- NiLa [Cmcm, orthorhombic]: HSE atomic volume 22.9 Å^3/atom
- MgGeO₃ ilmenite, under uniaxial strain of -1% in the [1-100] direction: optPBE-vdW atomic volume 10.0 Å^3/atom [experiment: unstrained MgGeO3 (R-3): volume = 9.67 Å³/atom (diffraction)]